compound & space group & expt. & theory & κ_lat along the a axis at 300 K from the phonon Boltzmann equation in r2SCAN [W m⁻¹ K⁻¹] & κL along b at 300 K (r2SCAN, phonon BTE) [W m⁻¹ K⁻¹] & lattice thermal conductivity κL in the c direction at 300 K from the phonon BTE with the r2SCAN functional [W m⁻¹ K⁻¹] & Λ50 at 300 K (phonon BTE, r2SCAN) [nm] & average lattice thermal conductivity κL at 300 K without isotope scattering (Boltzmann transport equation, r2SCAN) [W m⁻¹ K⁻¹] & 4-phonon to total scattering rate ratio for heat-carrying modes (phonon BTE, r2SCAN, 300 K) [%] \\
\hline
α-La2S3 & - & La2S3 (γ, Th3P4-defect structure, I-43d): thermal conductivity = 2.3 W/(m K) & r²SCAN & 2.19 & 3.37 & 1.73 & 20.9 & 2.43 & 4.5 \\
ZnAlAsSe & R3m & - & r²SCAN+rVV10 & 20.42 & 20.42 & 16.88 & 91.7 & 20.15 & 12.6 \\
beta-LiGaO2 & - & thermal conductivity = 17 W/(m K) (single crystal, 295 K, 3-omega) & r²SCAN & 21.91 & 20.14 & 23.31 & 125.1 & 22.23 & 4.0 \\
As1 O8 V1 Y2 & I-4m2, no. 119 & - & r²SCAN & 8.47 & 8.47 & 11.84 & 34.1 & 9.61 & 5.8 \\